Computed values

MgPdF6 (space group No. 148), pH: 7; a Pourbaix diagram (r2SCAN, with tabulated energies of ions and oxides); driving force to decompose in water at pH 7 and 1.23 V 0.64 eV per atom; share of its atoms other than O and H that dissolve or leave as gas at pH 7 and 1.23 V 88 %; volume of the solids with oxygen that it turns into at pH 7 and 1.23 V, over its own 0.3
Rb2LaOsO6(110) surface (space group No. 225), 9.0-Å-thick slab; HSE12s; work function 3.9 eV
SrAg2In5 (space group No. 71); r2SCAN meta-GGA; electrons per atom (filled shells, Ag 4d) 9.8; band centre from the Fermi level (filled shells, Ag 4d) -5.50 eV; electrons per atom (filled shells, In 5s) 1.2; band centre from the Fermi level (filled shells, In 5s) -5.46 eV; electrons per atom (filled shells, In 5p) 2.2; band centre from the Fermi level (filled shells, In 5p) -3.19 eV
CsCl-type PdIn, ε = +1.6% along [110], all other strain components zero; SevenNet-l3i5 (machine-learned potential) (remark: without LO-TO splitting); top optical phonon 125 cm⁻¹
RuSbAs (space group No. 31); r2SCAN meta-GGA; isochoric specific heat at 298 K 0.234 J/(g K)
MnAlP (space group No. 62); r2SCAN meta-GGA (remark: With all its spins parallel, the crystal lies 95 meV per spin above this order in r2SCAN, which is far less than in the model. So its spins don't follow the model, and none of these values can be relied on); Curie Weiss temperature -637 K
RbSmMo2O8 (space group No. 60), barium-on-rubidium substitution (BaRb), at the chemical potential limit most favorable to the defect; r2SCAN with HSE06 band edges (remark: further charges may be stable); formation energy with Fermi level at valence band top (charge +1) -3.52 eV; formation energy with Fermi level at valence band top (charge 0) 0.42 eV
La5GaSn2 (space group I4/mcm); r2SCAN meta-GGA; log moment slope with log volume 1.65; hydrostatic bulk modulus 39.3 GPa
NaCu2(SeO4)2(OH)2 (space group No. 12); r2SCAN meta-GGA; rms displacement along one axis at 0 K (Na) 0.080 Å; rms displacement along one axis at 0 K (Cu) 0.043 Å; rms displacement along one axis at 0 K (H) 0.133 Å; rms displacement along one axis at 0 K (Se) 0.038 Å; rms displacement along one axis at 0 K (O) 0.065 Å
LuAlSi (space group Cmcm); r2SCAN meta-GGA; resistivity at 300 K (a) 10 μΩ cm; resistivity at 300 K (b) 26 μΩ cm; resistivity at 300 K (c) 14 μΩ cm
ordered Na0.5Li0.5H (space group No. 166); r2SCAN meta-GGA; energy above hull 44 meV/atom; cohesive energy 2.17 eV/atom; density 1.21 g/cm³
Ni4Zn (space group I4/m); r2SCAN meta-GGA; mean Bader charge (Ni) -0.07 e; mean Bader charge (Zn) 0.29 e
Na2BiAsTe4 (space group No. 10); r2SCAN+rVV10 shifted to the HSE06 gap; computed onset above band gap 0.40 eV; onset of direct absorption at 10 per μm 1.77 eV; direct absorption at 589 nm 26 per μm; efficiency of an ideal solar cell 0.5 μm thick by direct absorption 21.3 %
junction between SiGe (75% Ge) and SiGe (50% Ge) on a (110) Si0.5Ge0.5 substrate; HSE06 + SOC; electron barrier from the first layer into the second -0.096 eV; hole barrier from the first layer into the second 0.273 eV; computed first layer's gap 0.815 eV; computed second layer's gap 0.991 eV
Y2Pt4In3Si (space group P-4m2); r2SCAN meta-GGA; states at Fermi level with spin-orbit coupling 0.32 per eV per atom
Zr6Co16Ge7 (space group No. 225); r2SCAN meta-GGA; bulk modulus 175 GPa